Task: estimate the PBE result for cuprostibite (dicopper antimonide).
Answer: a-axis lattice constant 4.033 Å, length of lattice vector c 6.148 Å, theoretical density 8.266 g/cm3, average nearest-neighbor distance 2.617 Å and minimum nearest-neighbour distance 2.592 Å
In the lab, Cu2Sb (P4/nmm) shows a = 4, c = 6.1 Å (Cu2Sb type) and a density of 8.339 g/cm³.

Task: estimate the PBE result for barium gold sulfide (BaAu2S2) [I4_1/amd].
Answer: theoretical density 7.12 g/cm3, energy above the lowest-energy combination of other phases -60 meV atom⁻¹ and cohesive energy per atom 3.79 eV atom⁻¹

Task: estimate the a calculation of effective masses (r2SCAN on HSE06's structure, without spin-orbit coupling) result for Be4TeO7 [F-43m].
Answer: lowest hole effective mass in any crystal direction 2.57 m_0, highest hole effective mass in any crystal direction 2.57 m_0, splitting between the top two valence bands at the VBM 0.00 eV, minimum CB to CB+1 separation ΔE_min around the CBM 5.00 eV and minimum energy spacing between the highest and second-highest valence bands near the band edge 0.00 eV

Task: estimate the PBEsol result for L12 ZrIr3 [Pm-3m].
Answer: compression modulus 300 GPa

Task: estimate the r²SCAN result for lithium rhenium ruthenium phosphide (Li2ReRuP2) [P-4m2].
Answer: maximum phonon frequency ω_max at the Gamma point (no NAC) 388 1/cm, lowest optic-mode frequency ω_opt,min 139 1/cm and root-mean-square vibrational frequency 282 1/cm

Q: What does r²SCAN give for intermetallic LiCoNiAl4 [P4/mmm]?
A: The theoretical density is 4.09 g/cm3, the energy above the lowest-energy combination of other phases is 92 meV atom⁻¹, the cohesive energy per atom is 3.99 eV atom⁻¹ and the N(E_F) is 0.39 per eV per atom.

Task: estimate the HSE06+D3 result for Ga2Te11(NH2)2 [P1].
Answer: volume 23.9 Å³/atom

Task: estimate the HSE06, on the structure from r2SCAN result for HgGaF4 [P-1].
Answer: optical dielectric constant ε_∞ calculated with HSE06 2.69

Q: What does r²SCAN give for TiCuGe [P63/mmc]?
A: The theoretical density is 7.15 g/cm3, the energy above the lowest-energy combination of other phases is 69 meV atom⁻¹, the cohesive energy per atom is 4.57 eV atom⁻¹ and the N(E_F) is 0.38 per eV per atom.

Task: estimate the SevenNet-0 (machine-learned potential) result for NbAgCuAl [P4mm] (remark: doubtful: it relaxed to a cell whose proportions differ from the given one's by over 8%).
Answer: lowest optical phonon frequency at Γ (imaginary shown as negative) 133.8 1/cm

Task: estimate the PBE result for Ce3Sn [Pm-3m].
Answer: theoretical density 8.07 g/cm3, energy above the lowest-energy combination of other phases -56 meV atom⁻¹, cohesive energy per atom 4.48 eV atom⁻¹ and N(E_F) 2.95 per eV per atom

Task: estimate the revPBE result for the (001) indium monotelluride-II surface (thickness t = 9.4 Å).
Answer: E_surf 0.12 J/m²

Task: estimate the r2SCAN+rVV10 result for rubidium silver copper telluride (RbAg2CuTe2) [C2/m].
Answer: E_f -0.40 eV atom⁻¹

Task: estimate the GLLB-SC result for cubic Ca3NAs.
Answer: harmonic mean of the directional hole effective masses 0.306 m_0

Q: What does r²SCAN give for full-Heusler Ni2TiIn?
A: The room-temperature resistivity is 55.5 μΩ-cm.

Task: estimate the HSE06+D3 result for BaSiOTeSe [P2_12_12_1].
Answer: E_f -1.93 eV atom⁻¹

Q: What does PET-OMat-S (machine-learned potential) give for LaNiBN [P4/nmm]?
A: The E_f is -0.98 eV atom⁻¹.

Q: What does PBE give for rutile (titania) (P = 2.5 GPa) (remark: without LO-TO splitting)?
A: The highest optical phonon frequency at Γ is 783 1/cm.
When TiO2 (rutile, P42/mnm) at ambient pressure is measured, the highest zone-centre phonon is 826 cm⁻¹ (single crystal, B2g mode).

Q: What does r2SCAN+rVV10 give for vanadium tetrafluoride [Pmna]?
A: The calculated band gap is 1.46 eV.

Task: estimate the r2SCAN+rVV10 result for barium magnesium germanide (BaMg2Ge2) [I4/mmm].
Answer: E_f -0.57 eV atom⁻¹

Q: What does r²SCAN give for Cs3TlCl6 [F-43m]?
A: The calculated minimum vertical gap between the valence and conduction bands is 2.41 eV.

Q: What does PBEsol give for γ-titanium aluminide (+1% [110] uniaxial strain)?
A: The a-axis lattice constant is 2.803 Å, the length of lattice vector c is 4.029 Å, the theoretical density is 3.926 g/cm3, the average nearest-neighbor distance is 2.803 Å, the minimum distance from Al to its nearest neighbors is 2.803 Å and the longest center-to-vertex distance in the Al coordination polyhedron is 2.836 Å.
As measured, TiAl (tetragonal P4/mmm) has a = 2.826, c = 4.074 Å (phase in multiphase Dy-doped Ti-Al alloy, XRD Rietveld refinement). As measured, unstrained TiAl (γ, P4/mmm) has a density of 3.83 g/cm³.

Task: estimate the PBE result for lutetium indium gallium oxide (Lu2InGaO6) [P-6m2].
Answer: harmonic mean of the directional hole effective masses 1.186 m_0

Task: estimate the r2SCAN+U+rVV10 result for α-sodium ferrite.
Answer: theoretical density 4.38 g/cm3
In the lab, NaFeO2 (phase not stated) shows a density of 4.05 g/cm³.

Q: What does r²SCAN give for alpha-potassium aluminium hydride?
A: The volume is 15.2 Å³/atom.
As measured, it has a volume of 16.02 Å³/atom (diffraction).

Task: estimate the optB88-vdW result for 2H-silicon carbide [P6_3mc] (P = 20 GPa).
Answer: volume 9.7 Å³/atom
Experiment gives SiC (P63mc) at ambient pressure a volume of 10.34 Å³/atom (diffraction).

Q: What does rev-vdW-DF2 give for an isolated sheet of boron nitride [Fmm2] (5L)?
A: The cleaving energy is 0.32 J/m².

Q: What does LDA give for soda niter (sodium nitrate) (P = 5 GPa)?
A: The volume is 10.2 Å³/atom.
In the lab, NaNO3 (R-3c) at ambient pressure shows a volume of 12.50 Å³/atom (diffraction).

Task: estimate the r²SCAN result for intermetallic NaRh2Zn3 [P6/mmm].
Answer: theoretical density 7.15 g/cm3, cohesive energy per atom 2.97 eV atom⁻¹ and N(E_F) 0.61 per eV per atom

Q: What does PBEsol give for calcium zinc phosphide (CaZn2P2) [P-3m1] (P = 20 GPa)?
A: The lowest optical phonon frequency at Γ (imaginary shown as negative) is 112.4 1/cm, the average lattice thermal conductivity at 300 K is 13.60 W/mK, the 300 K lattice thermal conductivity (LTC) transverse to the c axis is 15.26 W/mK, the c-axis lattice thermal conductivity at 300 K is 10.29 W/mK and the average κ_L at 300 K (isotopically pure) is 14.20 W/mK.
In the lab, CaZn2P2 (P-3m1) at ambient pressure shows a thermal conductivity of 3.3 W/(m K) (295 K, experimental lattice thermal conductivity).

Task: estimate the EAM (force field) result for β-nickel monoaluminide (P = 5 GPa).
Answer: volume 11.0 Å³/atom
In the lab, NiAl (Pm-3m) at ambient pressure shows a volume of 11.96 Å³/atom (diffraction).

Q: What does r²SCAN give for ordered PtAs1.5P0.5 [R-3]?
A: The theoretical density is 10.23 g/cm3, the energy above the lowest-energy combination of other phases is 29 meV atom⁻¹ and the cohesive energy per atom is 4.51 eV atom⁻¹.